Simulation summary

crystal & symmetry & experiment & theory & result \\
\hline
C$_{6}$H$_{6}$O$_{2}$S & P2$_{1}$/c & - & r2SCAN+rVV10 shifted to the HSE06 gap & n$_{∞}$ 1.94; ε$_{∞}$ 3.76; refractive index at 589 nm 2.08; optical birefringence (λ → ∞) 0.241; optical birefringence at 589 nm 0.394; Abbe value 6.8 \\
ordered K$_{0.5}$Na$_{0.5}$PbF$_{3}$ & P2$_{1}$/c & - & r2SCAN shifted to the HSE06 gap & n$_{∞}$ 1.65; ε$_{∞}$ 2.73; refractive index at 589 nm 1.68; optical birefringence (λ → ∞) 0.025; optical birefringence at 589 nm 0.027; Abbe value 34 \\
SrAgBiSe3 & P21/m & - & r2SCAN+rVV10 shifted to the HSE06 gap & n$_{∞}$ 3.02; ε$_{∞}$ 9.11; refractive index at 589 nm 3.53; optical birefringence (λ → ∞) 0.112; optical birefringence at 589 nm 0.178; direct absorption onset at α = 1 μm⁻¹ 2.10 eV \\
CsTbSiS4 & P212121 & - & r2SCAN+rVV10 shifted to the HSE06 gap & n$_{∞}$ 2.14; ε$_{∞}$ 4.59; refractive index at 589 nm 2.22; optical birefringence (λ → ∞) 0.060; optical birefringence at 589 nm 0.074; Abbe value 21 \\
CaSe$_{4}$Br$_{6}$ & P-1 & - & r2SCAN+rVV10 shifted to the HSE06 gap & n$_{∞}$ 2.65; ε$_{∞}$ 7.00; refractive index at 589 nm 3.08; optical birefringence (λ → ∞) 0.314; optical birefringence at 589 nm 0.473; direct absorption onset at α = 1 μm⁻¹ 2.48 eV \\
FrH$_{2}$I & Pmmn & - & r2SCAN shifted to the HSE06 gap+SOC & n$_{∞}$ 1.72; ε$_{∞}$ 2.97; refractive index at 589 nm 1.76; optical birefringence (λ → ∞) 0.044; optical birefringence at 589 nm 0.049; Abbe value 27 \\
CsRb$_{2}$K$_{2}$P$_{4}$ & C2/m & - & r2SCAN+rVV10 shifted to the HSE06 gap & n$_{∞}$ 2.73; ε$_{∞}$ 7.43; refractive index at 589 nm 2.18; optical birefringence (λ → ∞) 0.795; optical birefringence at 589 nm 0.396; direct absorption onset at α = 1 μm⁻¹ 0.93 eV \\
K$_{4}$(O$_{2}$)Br$_{3}$ & C2/c & - & r2SCAN+rVV10 shifted to the HSE06 gap & n$_{∞}$ 1.54; ε$_{∞}$ 2.38; refractive index at 589 nm 1.56; optical birefringence (λ → ∞) 0.027; optical birefringence at 589 nm 0.029; Abbe value 46 \\
cubic CsPbF$_{3}$ & Pm-3m & refractive index 1.599 (powder, at 589 nm, grain immersion) & r2SCAN shifted to the HSE06 gap & n$_{∞}$ 1.70; ε$_{∞}$ 2.89; refractive index at 589 nm 1.74; Abbe value 24; direct absorption onset at α = 1 μm⁻¹ 3.82 eV; calculated absorption onset relative to the band gap 0.01 eV \\
CuAlCOCl$_{4}$ & P-1 & - & r2SCAN+rVV10 shifted to the HSE06 gap & n$_{∞}$ 1.68; ε$_{∞}$ 2.81; refractive index at 589 nm 1.70; optical birefringence (λ → ∞) 0.113; optical birefringence at 589 nm 0.123; Abbe value 40 \\
BaHCl & P4/nmm & - & r2SCAN shifted to the HSE06 gap & n$_{∞}$ 1.83; ε$_{∞}$ 3.34; refractive index at 589 nm 1.86; optical birefringence (λ → ∞) 0.004; optical birefringence at 589 nm 0.002; Abbe value 33 \\
K$_{2}$PaSbO$_{6}$ & P4/mmm & - & r2SCAN shifted to the HSE06 gap & n$_{∞}$ 1.94; ε$_{∞}$ 3.74; refractive index at 589 nm 1.98; optical birefringence (λ → ∞) 0.005; optical birefringence at 589 nm 0.003; Abbe value 32 \\
La$_{2}$TiN$_{3}$H & Immm & - & r2SCAN shifted to the HSE06 gap & n$_{∞}$ 3.23; ε$_{∞}$ 10.4; refractive index at 589 nm 3.72; optical birefringence (λ → ∞) 0.609; optical birefringence at 589 nm 1.278; direct absorption onset at α = 1 μm⁻¹ 0.88 eV \\
TlAg$_{2}$ReBr$_{8}$ & P2/m & - & r2SCAN+rVV10 shifted to the HSE06 gap & n$_{∞}$ 3.32; ε$_{∞}$ 11.0; refractive index at 589 nm 1.83; optical birefringence (λ → ∞) 1.401; optical birefringence at 589 nm 1.259; direct absorption onset at α = 1 μm⁻¹ 0.60 eV \\
Sr3SiP4 & Pnma & - & r2SCAN shifted to the HSE06 gap & n$_{∞}$ 3.09; ε$_{∞}$ 9.56; refractive index at 589 nm 4.16; optical birefringence (λ → ∞) 0.326; optical birefringence at 589 nm 1.116; direct absorption onset at α = 1 μm⁻¹ 1.98 eV \\
Cr$_{3}$RhS$_{6}$ & R-3 & - & r2SCAN shifted to the HSE06 gap & n$_{∞}$ 3.75; ε$_{∞}$ 14.1; refractive index at 589 nm 3.61; optical birefringence (λ → ∞) 0.246; optical birefringence at 589 nm 0.008; direct absorption onset at α = 1 μm⁻¹ 1.18 eV \\
ordered Rb$_{1.5}$Li$_{0.5}$CoBr$_{4}$ & P-3m1 & - & r2SCAN+U+rVV10 shifted to the HSE06 gap & n$_{∞}$ 1.73; ε$_{∞}$ 2.98; refractive index at 589 nm 1.76; optical birefringence (λ → ∞) 0.027; optical birefringence at 589 nm 0.029; Abbe value 30 \\
LiTlPaS$_{3}$ & Cmcm & - & r2SCAN shifted to the HSE06 gap & n$_{∞}$ 2.31; ε$_{∞}$ 5.35; refractive index at 589 nm 2.44; optical birefringence (λ → ∞) 0.114; optical birefringence at 589 nm 0.139; direct absorption onset at α = 1 μm⁻¹ 2.35 eV \\
SrThP$_{2}$S$_{8}$ & P4$_{2}$/mbc & - & r2SCAN+rVV10 shifted to the HSE06 gap & n$_{∞}$ 2.27; ε$_{∞}$ 5.17; refractive index at 589 nm 2.37; optical birefringence (λ → ∞) 0.048; optical birefringence at 589 nm 0.060; Abbe value 18 \\
ordered ZrI$_{1.5}$Cl$_{1.5}$ & P-62m & - & r2SCAN+rVV10 shifted to the HSE06 gap & n$_{∞}$ 2.75; ε$_{∞}$ 7.59; optical birefringence (λ → ∞) 1.654; optical birefringence at 589 nm 1.371; direct absorption onset at α = 1 μm⁻¹ 1.16 eV; calculated absorption onset relative to the band gap 0.28 eV \\
K$_{2}$Re$_{3}$Se$_{6}$ & C2/c & - & r2SCAN shifted to the HSE06 gap & n$_{∞}$ 2.87; ε$_{∞}$ 8.22; refractive index at 589 nm 3.26; optical birefringence (λ → ∞) 0.085; optical birefringence at 589 nm 0.135; direct absorption onset at α = 1 μm⁻¹ 2.26 eV \\
Cs$_{2}$PtICl$_{3}$ & Amm2 & - & r2SCAN+rVV10 shifted to the HSE06 gap & n$_{∞}$ 1.79; ε$_{∞}$ 3.19; refractive index at 589 nm 1.83; optical birefringence (λ → ∞) 0.196; optical birefringence at 589 nm 0.228; Abbe value 25 \\
Ca$_{3}$P$_{4}$ & Fdd2 & - & r2SCAN shifted to the HSE06 gap & n$_{∞}$ 3.08; ε$_{∞}$ 9.50; refractive index at 589 nm 3.97; optical birefringence (λ → ∞) 0.427; optical birefringence at 589 nm 0.873; direct absorption onset at α = 1 μm⁻¹ 1.78 eV \\
Pb$_{2}$Eu$_{2}$O$_{7}$ & Fd-3m & - & r2SCAN shifted to the HSE06 gap & n$_{∞}$ 2.20; ε$_{∞}$ 4.82; refractive index at 589 nm 2.34; direct absorption onset at α = 1 μm⁻¹ 2.45 eV; calculated absorption onset relative to the band gap 0.22 eV; direct absorption onset at α = 10 μm⁻¹ 3.55 eV \\
Li$_{2}$YNpF$_{8}$ & I-4 & - & r2SCAN shifted to the HSE06 gap & n$_{∞}$ 1.52; ε$_{∞}$ 2.30; refractive index at 589 nm 1.53; optical birefringence (λ → ∞) 0.022; optical birefringence at 589 nm 0.024; Abbe value 74 \\
Cs$_{2}$GeSe$_{2}$S & C2/m & - & r2SCAN+rVV10 shifted to the HSE06 gap & n$_{∞}$ 2.02; ε$_{∞}$ 4.08; refractive index at 589 nm 2.10; optical birefringence (λ → ∞) 0.166; optical birefringence at 589 nm 0.207; Abbe value 16 \\
EuMnSbF & P4/nmm & - & r2SCAN shifted to the HSE06 gap & n$_{∞}$ 2.95; ε$_{∞}$ 8.71; refractive index at 589 nm 2.89; optical birefringence (λ → ∞) 0.163; optical birefringence at 589 nm 0.240; direct absorption onset at α = 1 μm⁻¹ 1.39 eV \\
KGdBeSe$_{3}$ & Cmcm & - & r2SCAN+rVV10 shifted to the HSE06 gap & n$_{∞}$ 2.29; ε$_{∞}$ 5.24; refractive index at 589 nm 2.42; optical birefringence (λ → ∞) 0.136; optical birefringence at 589 nm 0.186; Abbe value 12 \\
(H$_{3}$O)UO$_{2}$(HSeO$_{3}$)(SeO$_{4}$) & P2$_{1}$/c & - & r2SCAN+rVV10 shifted to the HSE06 gap & n$_{∞}$ 1.75; ε$_{∞}$ 3.06; refractive index at 589 nm 1.78; optical birefringence (λ → ∞) 0.076; optical birefringence at 589 nm 0.083; Abbe value 38 \\
FeNpTiO$_{6}$ & P4$_{2}$nm & - & r2SCAN+U shifted to the HSE06 gap & n$_{∞}$ 2.56; ε$_{∞}$ 6.56; refractive index at 589 nm 2.61; optical birefringence (λ → ∞) 0.427; optical birefringence at 589 nm 0.335; direct absorption onset at α = 1 μm⁻¹ 1.80 eV \\
C$_{10}$H$_{24}$Cl$_{3}$CuN & P-1 & - & r2SCAN+rVV10 shifted to the HSE06 gap & n$_{∞}$ 1.65; ε$_{∞}$ 2.71; refractive index at 589 nm 1.68; optical birefringence (λ → ∞) 0.102; optical birefringence at 589 nm 0.137; Abbe value 22 \\
Mg$_{3}$PN & Pnma & - & r2SCAN shifted to the HSE06 gap & n$_{∞}$ 2.72; ε$_{∞}$ 7.37; refractive index at 589 nm 2.97; optical birefringence (λ → ∞) 0.016; optical birefringence at 589 nm 0.022; direct absorption onset at α = 1 μm⁻¹ 2.52 eV \\